Formula; Space group; System; Method; Bulk modulus [GPa]; experiment
LiTaPd2; C2/m; no spin; r2SCAN; 68; -
B2 RuAl; -; -; PET-OMAD-S (machine-learned potential); 205; bulk modulus = 208 GPa (polycrystal, experimental column of Table 8)
Ti2WAl5; P4/mmm; -; PBEsol; 131; -
SrGaGeH; P3m1; +2% biaxial strain parallel to (0001); PBEsol; 45; -
HfCu2In; Fm-3m; -; PBEsol; 139; -
rock-salt RbCl; Fm-3m; -; PBE+D3(BJ); 16; bulk modulus = 15.6 GPa (rocksalt, 293 K)
TiAgAl2; P4/mmm; -; PBEsol; 120; -
WVC; I-4m2; -; PET-OMAD-S (machine-learned potential); 232; -
B2 CuPd; Pm-3m; -; r2SCAN; 173; -
HfNi2Si2; I4/mmm; -; PBEsol; 190; -
CsTaSe3; Cmc2_1; -; r2SCAN+rVV10; 22; -
baddeleyite (ZrO2); -; at 12 GPa; PET-OMAD-S (machine-learned potential); 180; ZrO2 (P21/c): bulk modulus = 159 GPa (powder, 298 K, synchrotron X-ray diffraction under hydrostatic pressure)
Pd3In; P63/mmc; -; PBE; 144; -
ordered Mg0.5Cd0.5Se; P-4m2; -; PBEsol; 50; -
wurtzite InP; P6_3mc; -; PET-OMAD-S (machine-learned potential); 63; InP (zincblende, F-43m): bulk modulus = 71.1 GPa (single crystal, 300 K, from measured elastic constants, ultrasonic wave velocities)
NbAl4C4; R3m; non-spin-polarized; r2SCAN; 198; -